r2SCAN+U run on NpWO₆ (space group Pc) (remark: without LO-TO splitting) finished: highest zone-center phonon frequency = 1020 cm-1
r2SCAN+rVV10 run on PtTe2 (space group P-3m1) (remark: without LO-TO splitting) finished: highest zone-center phonon frequency = 170 cm-1
SevenNet-0 (machine-learned potential) run on Fe₄Ir (space group I4/m), +3% [110] uniaxial strain, lateral dimensions fixed (remark: without LO-TO splitting) finished: highest zone-center phonon frequency = 303 cm-1
rVV10 run on H₆O₂ICl (space group R3m), ε_biax = -3% in the (0001) plane, all other strains zero (remark: without LO-TO splitting) finished: highest zone-center phonon frequency = 2908 cm-1
r²SCAN run on KAsF₆ (potassium hexafluoroarsenate) (space group R3̄) (remark: without LO-TO splitting) finished: highest zone-center phonon frequency = 698 cm-1
r²SCAN run on SrFeCoSi₂ (space group I4̄m2), (001) in-plane biaxial strain of +1.5% (remark: without LO-TO splitting) finished: highest zone-center phonon frequency = 407 cm-1
BEEF-vdW run on rock-salt barium oxide (space group Fm3̄m) (remark: without LO-TO splitting) finished: highest zone-center phonon frequency = 94 cm-1; vs measured: highest zone-centre phonon 146 cm⁻¹ (infrared TO mode)
PBEsol run on geikielite (MgTiO3) (space group R-3), -1.5% uniaxial strain along [0001] (remark: without LO-TO splitting) finished: highest zone-center phonon frequency = 705 cm-1; vs measured: unstrained MgTiO3 (R-3): highest zone-centre phonon 714 cm⁻¹ (powder, 293 K, Raman spectroscopy)
HSE06 run on VPd₂ (space group Immm) (remark: without LO-TO splitting) finished: highest zone-center phonon frequency = 232 cm-1
r2SCAN+D3 run on ferroelectric sodium nitrite (remark: without LO-TO splitting) finished: highest zone-center phonon frequency = 1370 cm-1; vs measured: highest zone-centre phonon 1327 cm⁻¹ (powder, Raman)
r²SCAN run on Pb₃Sn₂SeTe₄ (space group I4mm), pressure: 1.5 GPa (remark: without LO-TO splitting) finished: highest zone-center phonon frequency = 127 cm-1
r2SCAN+rVV10 run on ZnMnCr₄Te₈ (space group F4̄3m) (remark: without LO-TO splitting) finished: highest zone-center phonon frequency = 257 cm-1
PBEsol run on IrC₆N₆H₃ (space group P3̄1m) (remark: without LO-TO splitting) finished: highest zone-center phonon frequency = 2316 cm-1
PBEsol run on MgCd₂S₂Te (space group P3m1), (0001) in-plane biaxial strain of +4.5% (remark: without LO-TO splitting) finished: highest zone-center phonon frequency = 286 cm-1
Stillinger-Weber (force field) run on ZnHgSe2 (space group P3m1) (remark: without LO-TO splitting) finished: highest zone-center phonon frequency = 321 cm-1
r²SCAN run on Mn₂Fe₅Co (space group P3m1) (remark: without LO-TO splitting) finished: highest zone-center phonon frequency = 321 cm-1